According to r2SCAN, Na4Ba3N [P63/m, no. 176] has a calculated band gap of 0.00 eV.
According to r²SCANh, vanadium(IV) fluoride (VF4) [P21/c, no. 14] has a calculated least direct gap of 3.08 eV and a density of 3.30 g/cm³. In the lab, VF4 (P21/c) shows a density of 3.15 g/cm³ (293 K, pyknometry).
At the PBEsol level, zincblende cadmium(II) telluride (-2% uniaxial deformation along [111]) (remark: doubtful) shows a mean lattice thermal conductivity at 300 K of 6.055 W/(m K) and a mean lattice thermal conductivity at 300 K with a single isotope of each element of 6.205 W/(m K). As measured, unstrained CdTe (sphalerite, F-43m) has a thermal conductivity of 5.85 W/(m K) (300 K).
According to PBE, NaCl-type strontium monoxide has a shear modulus (Hill average) of 55.69 GPa, a Young's modulus (Hill average) of 137.0 GPa, an elastic constant C11 of 161.9 GPa, an elastic constant C12 of 46.11 GPa, an elastic constant C44 of 54.27 GPa and a Poisson's ratio (Hill average) of 0.230. In the lab, it shows a shear modulus of 58.7 GPa, a Young's modulus of 143 GPa (cubic, 293 K, polycrystal average from single-crystal data), a C11 of 175.47 GPa (rock salt, 298 K), a C12 of 46 GPa (rocksalt), a C44 of 55.87 GPa (rock salt, 298 K) and a Poisson's ratio of 0.21.
At the derived from a calculation of effective masses (r²SCAN on HSE06+D3's structure, without spin-orbit coupling) level, SnGeI4 [P21, no. 4] shows a mean hole mass within the layers in r2SCAN of 0.31 mₑ.
According to EAM (force field), TiAg2Al [P4mm, no. 99] (remark: without LO-TO splitting) has a top optical phonon of 260 cm-1.
According to r2SCAN, TiFe5 [F-43m] has a density of 7.10 g/cm³, an energy above competing phases of 5 meV/atom, a cohesive energy of 4.77 eV/atom and a states at Fermi level of 0.41 per eV per atom.
At the PBEsol level, rorisite (CaFCl) [P4/nmm, no. 129] (P = 6 GPa) shows a lattice constant a of 3.754 Å, a lattice constant c of 6.531 Å, a density of 3.411 g/cm³, a mean distance to the nearest neighbour of 2.477 Å, a shortest distance from Ca to its first shell of neighbours of 2.290 Å and a longest distance from Ca to its first shell of neighbours of 2.290 Å. Measurements on CaFCl (PbFCl type, P4/nmm) at ambient pressure find a = 3.894, c = 6.818 Å (single crystal, X-ray diffraction).
At the r²SCAN+rVV10 level, InGeS [R-3m, no. 166] shows a volume of 25.3 Å³/atom.
According to r2SCAN, RhPb2 [I4/mcm] has a net moment of 0.00 μB/atom.
According to PBE, K2NiBi2 [Cmcm, no. 63] has an energy of formation of -0.23 eV/atom.
At the PET-OMAD-S+D3(BJ) (machine-learned potential) level, cubic barium difluoride [Fm-3m, no. 225] (P = 8 GPa) shows a volume of 17.2 Å³/atom. Experiment gives BaF2 (Fm-3m) at ambient pressure a volume of 19.86 Å³/atom (diffraction).
According to r²SCAN+rVV10, Cs2NaSbBr6 [Fm-3m, no. 225] has a net moment of 0.00 μB/atom.
At the r²SCAN+rVV10 level, RbVCl6 [R-3] (remark: without LO-TO splitting) shows a top optical phonon of 351 cm-1.
At the r2SCAN level, LaRh2P2 [P4/nmm, no. 129] shows a density of 7.97 g/cm³, an energy above competing phases of 0 meV/atom, a cohesive energy of 5.55 eV/atom and a states at Fermi level of 0.50 per eV per atom.
According to optB88-vdW, B2 RhIn (remark: without LO-TO splitting) has a top optical phonon of 159 cm-1.
According to r2SCAN, Ca2La4Bi3 [I4/mmm, no. 139] has a density of 6.88 g/cm³, an energy above competing phases of 5 meV/atom, a cohesive energy of 3.89 eV/atom and a states at Fermi level of 0.70 per eV per atom.
According to rigid-ion Morse (force field), zinc monoxide (ZnO) [F-43m, no. 216] (P = 1.5 GPa) has a volume of 11.5 Å³/atom. Experimentally, ZnO (P63mc) at ambient pressure has a volume of 11.90 Å³/atom (293 K, diffraction).
At the r2SCAN level, Ni2HfSb [P63/mmc, no. 194] shows a volume of 15.6 Å³/atom.
According to RPBE+D3, gallium(III) antimonide-I (P = 3 GPa) has a calculated smallest direct gap of 0.630 eV. Experiment gives GaSb (sphalerite, F-43m) at ambient pressure a band gap of 0.7 eV.
According to PBEsol, a B_Si center (site 1 of 6) in Ge5Si3 [P3m1, no. 156] (1 out of 18) has a lattice constant a of 3.910 Å, a lattice constant c of 25.81 Å, a mean distance from the doped site to its 4 nearest neighbours of 2.094 Å and a change in volume per atom of -1.881 %.
At the r²SCAN+rVV10 level, CsBaI3 [Cmcm, no. 63] shows a volume of 50.6 Å³/atom.
At the PBEsol+DMFT at 600 K with a fixed double counting, paramagnetic level, ZrFe4P2 [P42/mnm] (double counting: fixed, kelvin: 600) shows a paramagnet's gap by DMFT of 0.0 eV, a mass enhancement by DMFT of 2.1, an electronic heat capacity coefficient γ by DMFT, per formula unit of 72.0 mJ/(mol K²), a paramagnet's largest lasting local moment along one axis by DMFT of 0.9 μB and a largest instantaneous local moment along one axis by DMFT of 1.97 μB.
According to r²SCAN, for the best-conducting or the mean polarisation, KNi2In9 [P6/mmm] has an energy of the lowest plasmon for the best-conducting or the mean polarisation of 11.57 eV.